r2SCAN predicts that HoFe4Al8 (I4/mmm, No. 139) has a magnetic moment at the holmium sites with 4f moments omitted of -0.10 Bohr magnetons and a magnetic moment at the iron sites with 4f moments omitted of 1.99 Bohr magnetons.
BLYP predicts that Heusler Ni2ZrAl has a formation energy per atom of -0.62 eV per atom.
r2SCAN+rVV10 gives K4La3NpSe8 (R-3m, No. 166) an effective density of states for holes at room temperature of 1.4e+20 cm^-3, an E(VB) − E(VB−1) in the spin channel of the valence-band maximum of 0.00 eV and an E_VBM − E_VBM(opposite spin) of 1.26 eV.
CAM-B3LYP+SOC gives Y2Sc2AlN5 (R3m, No. 160) (uniaxial strain ε = -2% along [1-100]) an average volume per atom of 11.9 Å³/atom.
r2SCAN+rVV10 gives a film of NiB(010) on AgGaS2(101) a minimum atom–atom distance between film and substrate of 2.26 angstrom and an interface dipole of -0.11 eV.
HSE06 predicts that Sn4SiTe6 (Cc) has a calculated VBM–CBM gap of 0.97 eV.
r2SCAN gives Cu2GaAlS4 (I-4, No. 82) a largest electro-optic tensor element r_ij of 1.15 pm/V, a maximum electro-optic figure of merit n³r of 19.7 pm/V and a largest n³r divided by the dielectric constant along the field of 2.26 pm/V.
r2SCAN+rVV10 gives glassy 71.1SnO2·25.8ZnO·3.1Ga2O3 (remark: a learned potential made the glass; this method failed its lab check; its conductivities tend to be low) a 600 K thermal conductivity by the Allen-Feldman (AF) method of 0.947 W/mK.
r2SCAN+rVV10 predicts that langasite-type Ba3Zn3(TeO6)(PO4)2 has a crystallographic density D_x of 5.22 g cm⁻³, an E_hull (compound itself excluded from the hull) of 4 meV atom⁻¹ and a cohesive energy of the solid of 5.14 eV per atom.
a search for other structures (r2SCAN, from learned potentials' guesses) predicts that LaAu3In4 (P4/mmm, No. 123) has a relative energy of the lowest competing CSP structure (this crystal = 0) of 16 meV atom⁻¹.
r2SCAN predicts that Mg6Pt2In (Immm, No. 71) has an unscreened Drude plasma energy of 4.31 eV, a lowest bare plasma energy over all polarisations of 4.16 eV, a first (lowest) plasmon energy of 10.43 eV, a localised surface plasmon Q factor (−ε_1/ε_2) for 633 nm light of 1.2, a percentage of solar radiation absorbed by an opaque slab of 23 % and a visible light transmission (VLT) through a 10 nm film of 28 %.
r2SCAN predicts that YAu2In (P63/mmc) has a B_0 of 103 GPa.
r2SCAN gives SrPO3F (strontium monofluorophosphate) (P2_1/c, No. 14) an upper limit of the phonon spectrum of 1257 cm^-1, a highest zone-centre LO frequency of 1257 cm^-1, a phonon band center of 433 cm^-1, a Debye temperature Θ_D based on the mean phonon frequency ⟨ω⟩ of 832 K, a width of the largest phonon bandgap of 209 cm^-1 and a ZPE of 80.6 meV atom⁻¹.
r2SCAN gives RbKCaH4 (I4mm, No. 107) a calculated minimum direct energy gap of 3.86 eV.
PBEsol+DMFT predicts that CoPt4Cu3 (I4/mmm) has a long-time d-shell moment in the paramagnet (maximum over sites) of 1.727 Bohr magnetons and a max. instantaneous d moment of 1.957 Bohr magnetons.
r2SCAN gives the SrP2 (010) surface (P2_1/c, No. 14) (a half layer of Sr termination above P, from the bulk band edges) an E_vac − E_CBM of 1.91 eV.
r2SCAN gives YRhInAl4 (P4/mmm, No. 123) a per-atom electron population of the occupied In(5p) states of 2.2, an occupied In 5p band center relative to the Fermi level of -3.23 eV, a per-atom electron population of the occupied Al(3p) states of 2.0 and an occupied Al 3p band center relative to the Fermi level of -3.58 eV.
r2SCAN predicts that Ca2Ag4InSn3 (P-4m2, No. 115) has a lightness in the CIE L*a*b* color space of 76, a redness (a*) of 6, a CIELAB b* of 3 and a colour coordinate C* (CIELAB) of 7.
r2SCAN+U gives CrHPO3·2H2O (P2_12_12_1, No. 19) a B_0 of 48 GPa.
r2SCAN predicts that Mg3P2 (R-3c) has a calculated minimum direct energy gap of 1.67 eV. As measured, Mg3P2 (Ia-3) has a band gap of 1.6 eV (approximate value).
r2SCAN gives Zr2AsSe (R3m, No. 160) an average volume per atom of 20.4 Å³/atom.
r2SCAN gives Y2MgRhO6 (R3, No. 146) a spontaneous polarisation of 53.4 μC cm⁻², an upper bound on the polarization switching barrier of 20.7 meV atom⁻¹, a potential-well depth of the polar phase (upper limit) of 1.3 meV atom⁻¹, an upper limit on the intrinsic ferroelectric switching field E_sw of 22.1 MV/cm and an energy difference ΔE (non-polar reference minus polar structure) of 1.3 meV atom⁻¹.
HISS gives Sc3AgAl2 (P4/mmm) (on the lattice of Sc3CuAl2) a calculated VBM–CBM gap of 0.00 eV.
PBEsol predicts that SnO2 (tin dioxide) (Fd-3m, No. 227) has a B_0 of 89 GPa. Experiment gives SnO2 (P42/mnm) a bulk modulus of 212.3 GPa (single crystal, 298 K, ultrasonic pulse superposition).